DFT results

Crystal; Symmetry; System; Theory; Remark; Result; lab value
In2Te; Cmcm; -; r2SCAN+SOC; -; electronic density of states near the Fermi level (within about 0.2 eV) 0.353 states/eV per atom; -
W₅Pt; Cmmm, no. 65; -; HSE06; -; electronic density of states near the Fermi level (within about 0.2 eV) 0.577 states/eV per atom; -
InB₄Sb₅; Imm2, no. 44; -; PBEsol; -; electronic density of states near the Fermi level (within about 0.2 eV) 0.140 states/eV per atom; -
La₂Pd₂O₃N; Fmmm, no. 69; on the lattice of La2Ni2O3N; r2SCAN+rVV10; -; electronic density of states near the Fermi level (within about 0.2 eV) 0.184 states/eV per atom; -
VNiGa; I4mm; (110) surface, 7.5 Å film; vdW-DF3-opt1; -; electronic density of states near the Fermi level (within about 0.2 eV) 0.969 states/eV per atom; -
Rh₄Ir₂In₂BC; I4/mmm, no. 139; on the lattice of Rh4Ni2In2BC; HSE06; -; electronic density of states near the Fermi level (within about 0.2 eV) 0.370 states/eV per atom; -
Nb2PdSi2; P4/mbm; (100) surface, 19.1 Å film; r2SCAN; -; electronic density of states near the Fermi level (within about 0.2 eV) 0.671 states/eV per atom; -
BaNbSb₂; R3̄m, no. 166; -; HSE06; -; "electronic density of states near the Fermi level (within about 0.2 eV) 0.608 states/eV per atom; mean carrier speed at the Fermi energy 3.708 10⁵ m/s"; -
TiFe4Ir; F-43m; +1.2% uniaxial strain along [001]; rVV10; -; "electronic density of states near the Fermi level (within about 0.2 eV) 1.223 states/eV per atom; electron spin polarization in an energy window around EF -23.71 %; maximum site-projected spin moment 1.851 Bohr magnetons; magneto-crystalline anisotropy energy per atom (positive values indicate an easy axis) -0.015 meV per atom; magnetocrystalline anisotropy energy per unit volume (positive values favor an easy axis) -0.192 MJ/m³; orbital part of the moment on the most strongly magnetic element 0.094 Bohr magnetons"; -
A15 triniobium aluminide; Pm3̄n, no. 223; at 1.5 GPa; PBEsol; -; electronic density of states near the Fermi level (within about 0.2 eV) 1.507 states/eV per atom; -
VCrIr₃Mn₃; P6̄m2, no. 187; -2% uniaxial strain along [11-20]; HISS; doubtful: the cells may differ in a second way, such as a distortion that only some of them made, so their differences needn't come from the stated change; "electronic density of states near the Fermi level (within about 0.2 eV) 0.377 states/eV per atom; E(ε) − E(0) -4.704 meV per atom; applied uniaxial stress (σ > 0 for tension) -4.311 GPa"; -
Ni₃AgCu₂Sn₂; R3m, no. 160; -; r2SCAN; -; electronic density of states near the Fermi level (within about 0.2 eV) 0.453 states/eV per atom; -
Sc₃Ni₂Zn; P4/mmm, no. 123; +2.4% biaxial strain in the (100) plane, other dimensions held; WC; -; electronic density of states near the Fermi level (within about 0.2 eV) 0.712 states/eV per atom; -
LuCuGe; P63mc; -; PBEsol; -; "electronic density of states near the Fermi level (within about 0.2 eV) 0.151 states/eV per atom; modulus of rigidity (Hill average) 70.69 GPa; modulus of elasticity (Hill average) 173.9 GPa; single-crystal elastic constant C11 213.3 GPa; single-crystal elastic constant C12 79.24 GPa; single-crystal elastic constant C13 63.21 GPa"; -
Zr₂Ag₂Mg₃Sn; Fmmm, no. 69; on the lattice of Zr2Ag2In3Sn; HSE06; -; electronic density of states near the Fermi level (within about 0.2 eV) 0.545 states/eV per atom; -
alpha-titanium; -; +1.5% biaxial strain in the (10-10) plane, other dimensions held; optB86b-vdW; -; "electronic density of states near the Fermi level (within about 0.2 eV) 1.191 states/eV per atom; mean carrier speed at the Fermi energy 2.609 10⁵ m/s; direction-averaged Drude plasma frequency 3.778 eV; (ρλ)_avg over directions 11.76 10⁻¹⁶ Ω m²; E(ε) − E(0) 6.002 meV per atom; mean in-plane stress σ∥ (positive = tensile) 3.776 GPa"; unstrained Ti (P63/mmc): plasma energy = 2.52 eV (Drude fit by eye to infrared optical constants)
L10 CoPt; -; +2.25% shear strain between [100] and [001]; SOGGA; -; "electronic density of states near the Fermi level (within about 0.2 eV) 1.086 states/eV per atom; mean carrier speed at the Fermi energy 3.881 10⁵ m/s; electron spin polarization in an energy window around EF -60.70 %; maximum site-projected spin moment 1.798 Bohr magnetons; E(ε) − E(0) 3.248 meV per atom; shearing stress 3.615 GPa"; CoPt (P4/mmm): ordered moment = 1.7 μB (for Co, on a powder)
MgZr₃; I4/mmm, no. 139; +0.75% biaxial strain in the (001) plane; PBEsol; doubtful: the average over energy may be far from the value at the Fermi level itself, and can even change the other way; electronic density of states near the Fermi level (within about 0.2 eV) 0.786 states/eV per atom; -
Ce₂IrGe; P2₁/m, no. 11; -; r2SCAN; -; "electronic density of states near the Fermi level (within about 0.2 eV) 1.865 states/eV per atom; electron spin polarization in an energy window around EF 54.60 %; maximum site-projected spin moment 0.341 Bohr magnetons"; -
A15 Ta₃Sn; -; -1% uniaxial strain along [111]; TPSS; -; electronic density of states near the Fermi level (within about 0.2 eV) 1.166 states/eV per atom; -
Ir₂In₂B; Immm, no. 71; at 3 GPa; HSE12; -; electronic density of states near the Fermi level (within about 0.2 eV) 0.253 states/eV per atom; -
SrAuAs; I4₁md, no. 109; -; HSE06; -; electronic density of states near the Fermi level (within about 0.2 eV) 0.104 states/eV per atom; -
MoNb₂S₆; R3̄, no. 148; -; optB88-vdW; -; electronic density of states near the Fermi level (within about 0.2 eV) 0.577 states/eV per atom; -
NbRu₂; I4/mmm, no. 139; on the lattice of MoRu2; r2SCAN+SOC; -; "electronic density of states near the Fermi level (within about 0.2 eV) 0.834 states/eV per atom; mean carrier speed at the Fermi energy 4.259 10⁵ m/s"; -
Mg₂CuSn; F4̄3m, no. 216; on the lattice of Li2CuSn; WC; doubtful; "electronic density of states near the Fermi level (within about 0.2 eV) 0.365 states/eV per atom; mean carrier speed at the Fermi energy 9.581 10⁵ m/s"; -
Ag₃BiSe₄; C2/m, no. 12; -; rev-vdW-DF2; -; electronic density of states near the Fermi level (within about 0.2 eV) 0.388 states/eV per atom; -
YLuAu₆; Pmm2, no. 25; -; optB86b-vdW; -; electronic density of states near the Fermi level (within about 0.2 eV) 0.332 states/eV per atom; -
BaMg₂Ge₂; I4/mmm, no. 139; -; r2SCAN; -; electronic density of states near the Fermi level (within about 0.2 eV) 0.240 states/eV per atom; -
LuRhAu₂; P4/mmm, no. 123; -; LDA; -; electronic density of states near the Fermi level (within about 0.2 eV) 0.136 states/eV per atom; -
LuAu₄; I4/mmm, no. 139; -; WC; -; electronic density of states near the Fermi level (within about 0.2 eV) 0.403 states/eV per atom; -
HfZr2NbN4; Pmmm; -; HSE06; -; electronic density of states near the Fermi level (within about 0.2 eV) 0.262 states/eV per atom; -
V₄Fe₅Ga; P4/mmm, no. 123; -; WC; -; "electronic density of states near the Fermi level (within about 0.2 eV) 1.084 states/eV per atom; electron spin polarization in an energy window around EF 60.07 %; maximum site-projected spin moment 0.951 Bohr magnetons"; -